Simulation summary

* Ti2Ge5C7 [R3m], +2.4% biaxial strain in the (0001) plane: r2SCAN meta-GGA static dielectric constant κ 15.3
* Ba2CuTi2F14 [C2/c, No. 15]: r2SCAN+U spontaneous magnetization 0.042 T
* Mg2RhAl [P4mm]: r2SCAN meta-GGA electric field gradient Vzz at Rh 1.20 ×10²¹ V/m², EFG asymmetry parameter η at the Rh site 0.00, electric field gradient Vzz at Al 0.82 ×10²¹ V/m², EFG asymmetry parameter η at the Al site 0.00, absolute value of the nuclear quadrupole coupling constant of aluminum 2.89 MHz, highest Al NQR frequency 0.868 MHz
* LaNi5In7 [Imm2, No. 44]: r2SCAN meta-GGA avg. Im ε_inter for λ from 800 to 2500 nm 42
* Cu2HgSnS4 [I-42m, No. 121]: r2SCAN meta-GGA occupation n_3d per Cu atom 9.7, band center ε_3d − EF of occupied Cu states -1.91 eV, occupation n_5d per Hg atom 10, band center ε_5d − EF of occupied Hg states -7.38 eV, occupation n_5s per Sn atom 1.3, band center ε_5s − EF of occupied Sn states -9.12 eV
* Rb2PtC2 [P-3m1, No. 164], electron transport: HSE06+SOC Seebeck coefficient S at T = 300 K and doping concentration 1e+18 cm⁻³ -492 μV/K, Seebeck coefficient S at T = 300 K and doping concentration 1e+19 cm⁻³ -296 μV/K, Seebeck coefficient S at T = 300 K and doping concentration 1e+20 cm⁻³ -124 μV/K, Seebeck coefficient S at T = 300 K and doping concentration 1e+21 cm⁻³ -35 μV/K
* Cd5SeS4 [R3m, No. 160], substitutional F impurity at the S site, 3a site at (0, 0, 0.25): r2SCAN+rVV10 with HSE06 band edges (remark: further charges may be stable) E(+1/−1) - E_VBM 1.65 eV, E_CBM - E(+1/−1) 0.06 eV
* Li2AgSnF8 [Cmmm, No. 65]: r2SCAN meta-GGA shortest Sn–F bond length 1.95 Å, shortest Li–F bond length 1.98 Å, shortest Ag–F bond length 2.03 Å
* Ca(N3)2 (calcium azide) [Fddd, No. 70], H interstitial defect: r2SCAN with HSE06 band edges E(+1/0) - E_VBM 2.12 eV, E_CBM - E(+1/0) 2.65 eV, E(0/−1) - E_VBM 3.25 eV, E_CBM - E(0/−1) 1.51 eV
* RbAg4Br7 [Immm, No. 71]: r2SCAN+rVV10 E_f -0.66 eV atom⁻¹
* LaCo2Ge2 [I4/mmm, No. 139]: r2SCAN meta-GGA vibrational Helmholtz free energy at 50 K 31 meV atom⁻¹, vibrational Helmholtz free energy at 100 K 28 meV atom⁻¹, vibrational Helmholtz free energy at 200 K 9 meV atom⁻¹, vibrational Helmholtz free energy at 298 K -20 meV atom⁻¹, vibrational Helmholtz free energy at 600 K -152 meV atom⁻¹, vibrational Helmholtz free energy at 1000 K -387 meV atom⁻¹
* MgHf2Co2 [P4/mbm]: r2SCAN meta-GGA plasma energy ħω_p 2.71 eV, square root of the mean-square Fermi velocity 2.33 ×10⁵ m/s, figure of merit ρ0λ 16.7 ×10⁻¹⁶ Ω m², lowest free-carrier plasma energy 2.46 eV, highest plasma frequency ωp in any direction 2.82 eV, resistivity × MFP along the best axis 15.6 ×10⁻¹⁶ Ω m²
* MgHf(SO4)3 [R3c, No. 161]: r2SCAN meta-GGA spin-orbit-corrected cohesive energy E_coh 5.08 eV atom⁻¹
* K4Ca4Mn8Sn3Sb5 [P4mm, No. 99], double counting: fixed, bands: r2scan, kelvin: 600: r2SCAN+DMFT at 600 K with a fixed double counting relative change in resistivity for a tenfold reduction in the assumed scattering rate 8 %, thermoelectric power factor S²σ of the paramagnetic phase at 600 K from DMFT 0.7 μW/(cm K²), κel (DMFT, PM phase, T = 600 K) 1.1 W m-1 K-1
* RaPd(SeO3)2 [C2/c, No. 15]: r2SCAN meta-GGA Bader volume averaged over Ra sites 29.5 Å³, Bader volume averaged over Pd sites 18.5 Å³, Bader volume averaged over Se sites 16.0 Å³, Bader volume averaged over O sites 16.2 Å³
* ScZrCo2Al(001) surface [Imm2, No. 44], terminated by a half layer of Sc, with Zr beneath: r2SCAN meta-GGA work function φ 3.36 eV
* Sc2ZrN3 [P-3m1, No. 164]: PET-OMat-S (machine-learned potential) modulus of rigidity (Hill average) 155.2 GPa, polycrystalline Young's modulus (Hill) 372.7 GPa, C11 417.8 GPa, C12 104.6 GPa, C13 104.2 GPa, C33 410.4 GPa
* Be5Al6O14 [P1, No. 1]: r2SCAN meta-GGA E_f -3.02 eV atom⁻¹
* Sr5Co2N4 [P4/ncc, No. 130], absolute temperature 300 K: r2SCAN meta-GGA median phonon MFP for thermal transport 30 nm, median vg of heat-carrying phonons 2.4 km/s, median lifetime of the phonons responsible for heat conduction 9.8 ps
* tetragonal copper zinc germanium selenide (001) covered by stannite silver zinc tin sulfide (001): r2SCAN+rVV10 work of separation W_sep 0.996 J m⁻², minimum interfacial distance 2.27 Å, interface dipole (ID) -0.188 eV
* YLuNb2O8 [Cm]: MACE-MPA-0 (machine-learned potential) cell volume per atom 15.6 Å³/atom
* AuCuGa2O4 [P-6m2, No. 187], P = 16 GPa: HSE06 hybrid DFT calculated bandgap energy 1.63 eV
* C12H13NO3 [P21, No. 4]: r2SCAN+rVV10 mh* along [10−1] 8.4 m0, hole effective mass along b 14 m0
* CdAm6Si2S14 [P3, No. 143]: r2SCAN meta-GGA Fermi-level DOS projected onto Cd 4d orbitals (per eV per Cd atom) 0.022, Fermi-level DOS projected onto Am 6d orbitals (per eV per Am atom) 0.050, Fermi-level DOS projected onto Am 5f orbitals (per eV per Am atom) 1.23, Fermi-level DOS projected onto Si 3p orbitals (per eV per Si atom) 0.007, Fermi-level DOS projected onto S 3p orbitals (per eV per S atom) 0.18
* BaIrIn6 [P4/mmm, No. 123]: r2SCAN meta-GGA compression modulus 61 GPa
* Sr5Cr5O14 [R-3m, No. 166]: HSE06 hybrid DFT calculated bandgap energy 0.00 eV
* RhBi2 [P-1]: r2SCAN+rVV10 density of states at the Fermi level 0.18 per eV per atom
* Ge3Si3C2 [Pmm2, No. 25], P = 4.5 GPa: r2SCAN meta-GGA D(E) averaged from about 0.2 eV below to about 0.2 eV above EF 0.025 states/eV per atom
* K3GaF6 (potassium hexafluorogallate) [R-3, No. 148]: r2SCAN meta-GGA cell volume per atom 16.2 Å³/atom [observed: K3GaF6 (Fm-3m): volume = 16.26 Å³/atom (diffraction)]
* cubic lanthanum dihydride: PBEsol+SOC (remark: doubtful: it includes the strain energy of another functional's geometry) E_f -0.67 eV atom⁻¹ [observed: formation enthalpy = -48.3 kcal/mol, or -0.698 eV/atom (298 K)]
* MgNiTi2O6 [R3, No. 146]: HSE06 hybrid DFT calculated bandgap energy 4.58 eV
* Ta8GaP3 [P422, No. 89]: SCAN (remark: doubtful: it includes the strain energy of another functional's geometry) E_f -0.56 eV atom⁻¹